DFT results

DFT-PBEsol gives quadruple perovskite calcium copper titanate a crystal density of 5.11 g cm⁻³ and an energy relative to competing phases of 31 meV atom⁻¹.

DFT (r2SCAN) gives ordered LaIn0.8Al0.2 (P4/mmm) a V_zz at the Al nucleus of -0.01 ×10²¹ V/m².

r2SCAN+rVV10 gives K2Si2S5 (C2/c) an atomic volume of 25.4 Å³/atom.

r2SCAN+U predicts that the (10-14) surface of GaMoF6 (R-3) (F termination above F and GaMoF2, from the bulk band edges) has an E_vac − E_CBM of 3.93 eV.

r2SCAN+rVV10 predicts that monoclinic ZrTe3(10-1) on top of W(110) (Im-3m), fit 2 has a W_sep of 2.38 J/m^2, a d_min (film–substrate) of 2.69 Å and a contact potential difference (CPD) of -0.365 eV.

DFT (LDA) predicts that BeCu2Br4 (I-42m) has an average high-frequency dielectric constant of 4.437, a static refractive index n(0) averaged over directions of 2.106 and a birefringence (n_e − n_o) of -0.016.

r2SCAN+rVV10 with HSE06 band edges gives S on O's site in SnHPO4 (P21/c) (site 4e at 0.49 0.08 0.77, in equilibrium with the phases into which the crystal would decompose) an E_f(q = +2, E_F = E_VBM) of -1.32 eV, an E_f(q = +1, E_F = E_VBM) of -0.42 eV and an E_f(q = 0, E_F = E_VBM) of 0.98 eV.

r2SCAN+rVV10 with HSE06 band edges predicts that a Co-on-Sn substitution in La3CuSnSe7 (P6_3) has a trap level E_t − E_v (0/1+) of 0.22 eV, a trap depth E_c − E_t (0/1+) of 1.96 eV, a trap level E_t − E_v (1-/0) of 0.49 eV, a trap depth E_c − E_t (1-/0) of 1.69 eV, a trap level E_t − E_v (2-/1-) of 0.92 eV and a trap depth E_c − E_t (2-/1-) of 1.26 eV.

DFT (r2SCAN) gives Mg substituting for Ir (site 1 of 2) in TaIr (Pmma) (1 in 12) a DOS within ~0.4 eV of E_F of 0.743 states/eV per atom.

DFT (r2SCAN) predicts that VAu5 (Cmmm) has a density of states at the Fermi level of 0.36 per eV per atom.

DFT-PBEsol predicts that Sn3CdSSe3 (R3m) has an atomic volume of 24.7 Å³/atom.

r2SCAN+rVV10 with HSE06 band edges gives H in an interstitial position in Ga2TeSe4 (I4/m) a trap level E_t − E_v (0/1+) of 1.34 eV, a trap depth E_c − E_t (0/1+) of 0.86 eV, a trap level E_t − E_v (1-/0) of 1.40 eV and a trap depth E_c − E_t (1-/0) of 0.80 eV.

r2SCAN+U predicts that SrCo2(PO4)2 (P-1) has a frequency of the highest phonon mode of 1180 1/cm, a highest LO phonon frequency at Γ of 1180 1/cm, an average phonon frequency ⟨ω⟩ of 451 1/cm, an equivalent Debye temperature for the first phonon frequency moment of 865 K, a maximum phonon gap of 242 1/cm and a zero-point energy of 83.9 meV atom⁻¹.

hybrid DFT (HSE06) predicts that FrRb3Na2Bi2 (P3m1) has a calculated energy band gap of 0.33 eV.

CAM-B3LYP predicts that HfZr2SiO8 (I-42m) (under an applied pressure of 15 GPa) has a calculated energy band gap of 9.20 eV.

DFT (r2SCAN) gives BaGeB2S6 (P1) (temp. 600 K) a median mean free path of heat-carrying phonons of 26 nm, a thermal-conductivity-weighted median phonon group velocity of 2.6 km s⁻¹ and a κ-weighted median phonon relaxation time of 8.8 ps.

DFT (r2SCAN) predicts that calcium peroxide (C2/c) (remark: without LO-TO splitting) has an ω_max(Γ) of 893 1/cm.

DFT (r2SCAN) predicts that amorphous Fe64Co18B10P8 (remark: a learned potential made the glass) has a harmonic c_V at 500 K of 0.477 J g⁻¹ K⁻¹ and a harmonic c_V at 600 K of 0.484 J g⁻¹ K⁻¹.

As measured, CuInS2 (I-42d) has a formation enthalpy of -221.7 kJ/mol. DFT (r2SCAN) gives roquesite (copper indium sulfide) a heat of formation of -0.65 eV atom⁻¹.

DFT-PBEsol predicts that tetragonal perovskite strontium hafnate (under biaxial strain of +0.75% in the (110) plane) has a minimum optical phonon frequency ω_min at the Γ point (imaginary modes negative) of -75.33 1/cm, an average high-frequency dielectric constant of 4.484 and a static refractive index n(0) averaged over directions of 2.118.

DFT (r2SCAN) predicts that ScMgZn6 (Amm2) has a reflectivity at 450 nm of 65 %, a reflectivity at 550 nm of 68 %, a reflectivity at 633 nm of 68 % and a reflectivity at 650 nm of 67 %.

DFT (LDA) predicts that Y6HfTiO2 (P4/mmm) (1 + 1 superlattice) has a DOS within ~0.4 eV of E_F of 1.160 states/eV per atom.

DFT-PBEsol predicts that the neutral Tl vacancy (site 2 of 2) in RbYTl2Cl6 (R3) (supercell of 30 atoms) has a mean outward relaxation of the nearest neighbours around the defect of 0.198 Å and a displacement d_max of the most displaced host atom of 0.414 Å.

r2SCAN+rVV10 gives ordered Ba0.5Sr0.25Ca0.25Te (P2/m) an rms displacement u_rms of Ca along [100] at T = 298 K of 0.120 Å, a root-mean-square displacement of calcium atoms along b at 298 K of 0.120 Å, an rms displacement of Ca along c at 298 K of 0.117 Å, an rms displacement u_rms of Te along [100] at T = 298 K of 0.109 Å, a root-mean-square displacement of tellurium atoms along b at 298 K of 0.108 Å and an rms displacement of Te along c at 298 K of 0.109 Å.

DFT (r2SCAN) gives ZnGa3Al3 (P6_3/m) a Bader partial charge averaged over Zn sites of -0.27 e, a Bader partial charge averaged over Ga sites of -0.36 e and a Bader partial charge averaged over Al sites of 0.45 e.

r2SCAN+rVV10 gives Ag2ScTe3 (P2_1/m) a Te 5p orbital occupancy per atom of 4.5 and an occupied Te 5p band center relative to the Fermi level of -2.05 eV.

DFT (r2SCAN) predicts that hexagonal close-packed ruthenium has a density of states at the Fermi level of 0.77 per eV per atom.

DFT (LDA) gives the neutral S vacancy (site 1 of 5) in ordered CdS0.875Se0.125 (Pmm2) (32-atom supercell, referenced to the pure elements) (remark: doubtful: it includes the strain energy of another functional's geometry) an E_form of 3.44 eV.

When GeO2 (amorphous) is measured, the Poisson's ratio is 0.21. When GeO2 (amorphous, glass) is measured, the Young's modulus is 43.3 GPa. When GeO2 (rutile, P42/mnm) is measured, the shear modulus is 150.9 GPa (293 K, Hill average of single-crystal elastic constants, ultrasonic pulse), the longitudinal speed of sound is 8.56 km/s (298 K) and the transverse speed of sound is 4.85 km/s (polycrystal). DFT (r2SCAN) gives alpha-PbO2-type germanium dioxide a Hill shear modulus of 148.5 GPa, a polycrystalline Young's modulus (Hill) of 374.8 GPa, a VRH Poisson's ratio of 0.262, a longitudinal sound velocity v_l (polycrystalline) of 8.521 km s⁻¹ and a shear sound speed (polycrystalline) of 4.837 km s⁻¹.

r2SCAN+SOC gives Pb(SeO3)2 (P2_1/c) a S_undoped(900 K) with DOS scattering of -1017 μV K⁻¹.

HSE06+SOC predicts that electrons in Cu2HgSnS4 (Pmn21) has a max. power factor/τ (T = 300 K) of 1.3 ×10¹⁰ W/(m K² s), a max. power factor/τ (T = 600 K) of 3.6 ×10¹⁰ W/(m K² s) and a max. power factor/τ (T = 900 K) of 6.5 ×10¹⁰ W/(m K² s).

DFT (r2SCAN) predicts that NiGeSe (Pca21) has a Ni 3d contribution to N(E_F) in states per eV per Ni atom of 0.049, a Ge 4s contribution to N(E_F) in states per eV per Ge atom of 0.007, a Ge 4p contribution to N(E_F) in states per eV per Ge atom of 0.029 and a Se 4p contribution to N(E_F) in states per eV per Se atom of 0.053.